First-principles data

r2SCAN gives tetragonal PaSc in I4_1/amd, No. 141 (non-spin-polarized) a shear modulus of 43 GPa and a Young's modulus of 106 GPa.
PBEsol+D3(BJ) predicts that zincblende indium phosphide in F-43m, No. 216 (at 4 GPa) has a volume of 24 Å³/atom. When InP (F-43m) at ambient pressure is measured, the volume is 25.27 Å³/atom (diffraction).
PBEsol gives Ti in Fm-3m an electron-phonon coupling constant λ of 1.192 and an electrons' mean free path at 300 K of 1.626 nm. Experiment gives Ti (P63/mmc) an electron–phonon coupling constant of 0.38 (by McMillan's formula, from Tc and Debye temperature, mu* = 0.13).
PBEsol gives tetragonal Fe2Co3Cu3 in P4mm, No. 99 a lattice constant a of 3.554 Å and a lattice constant c of 6.951 Å.
r2SCAN predicts that trigonal strontium metaniobate in P-3, No. 147 has a calculated band gap of 4.4 eV. Experiment gives SrNb2O6 (P21/c) a band gap of 4.18 eV (powder, UV-vis diffuse reflectance absorption edge).
r2SCAN gives TaB2Se4 in P3m1 a density of 6.27 g/cm³, a cohesive energy of 4.85 eV/atom and a states at Fermi level of 0.19 per eV per atom.
r2SCAN gives orthorhombic Nb9B2C7 in Cmmm, No. 65 a net moment of 0.0 μB/atom.
PBE+D4 gives rhombohedral cadmium chloride in R-3m, No. 166 a lowest optical phonon at the zone centre (negative if imaginary) of 125.8 cm⁻¹.
PBEsol predicts that tetragonal yttrium palladium borocarbide in I4/mmm, No. 139 has a logarithmic mean energy of the phonons that couple of 19.5 meV, a London penetration depth without defects of 60 nm, a coherence length without defects of 12 nm, a spread of the superconducting gap over the Fermi surface of 60 % and a product of λ and the phonons' mean square energy of 1483 meV².
r2SCAN gives NaYS2 in R-3m an electronic permittivity by r2SCAN of 4.74.
PBE predicts that Tb2WB6 in P6/mmm (remark: 4f moments left out) has a net moment of 0.0 μB/atom.
r2SCAN gives MnO(OH) in Cm a density of 3.95 g/cm³, an energy above competing phases of 31 meV/atom and a cohesive energy of 4.49 eV/atom. In experiments on MnO(OH) (manganite, P21/c), the density is 4.35 g/cm³.
r2SCAN gives cubic double perovskite barium zinc tungstate an energy of formation of -2.7 eV/atom.
PBE gives OsIr in Pmma a density of 22.09 g/cm³, an energy above competing phases of 21 meV/atom, a cohesive energy of 7.85 eV/atom and a states at Fermi level of 0.83 per eV per atom.
r2SCAN predicts that orthorhombic CsInF4 in Cmcm, No. 63 has a density of 4.43 g/cm³, an energy above competing phases of 9 meV/atom and a cohesive energy of 4.03 eV/atom.
HSE06 with spin-orbit coupling predicts that zinc-blende GaAs in F-43m has a band gap with spin-orbit coupling in HSE06 of 1.17 eV, a split-off energy of the valence edge in HSE06 of 0.364 eV, a spin splitting at the valence edge in HSE06 of 0.000 meV, a spin splitting at the conduction edge in HSE06 of 0.000 meV, a Rashba coefficient of the conduction edge in HSE06 of 0.00 eV Å and a valley splitting of the valence edge in HSE06 of 0.000 meV. As measured, it has a band gap of 1.43 eV (bulk).
r2SCAN predicts that cubic Cs2TcBr6 in Fm-3m, No. 225 has a density of 4.40 g/cm³, an energy above competing phases of -139 meV/atom and a cohesive energy of 3.10 eV/atom.
PBEsol with the coupling to phonons predicts that cubic Y3InO in Pm-3m, No. 221 has a Sommerfeld coefficient γ of 8.26 mJ/(mol K²).
PBEsol gives B20 PtAl in P2_13, No. 198 (at 5 GPa) a Poisson's ratio (Hill average) of 0.328, a longitudinal speed of sound in a polycrystal of 5.133 km/s, a transverse speed of sound in a polycrystal of 2.598 km/s and an elastic Debye temperature of 358.9 K.
r2SCAN gives hexagonal LaFeNi4 in P6_222, No. 180 a density of 8.25 g/cm³, a cohesive energy of 4.72 eV/atom and a states at Fermi level of 0.702 per eV per atom.
PBE0 predicts that rhombohedral KPbF3 in R3c, No. 161 has a volume of 20 Å³/atom.
r2SCAN+D4 predicts that Li2Y2HgTeSe4 in P3m1 has a net moment of 0.0 μB/atom.
r2SCAN+rVV10 gives Zr2IBr2Cl3 in Amm2 a net moment of 0.0 μB/atom.
r2SCAN predicts that tetragonal rubidium cadmium bromide in P4/mbm, No. 127 has a calculated band gap of 2.0 eV.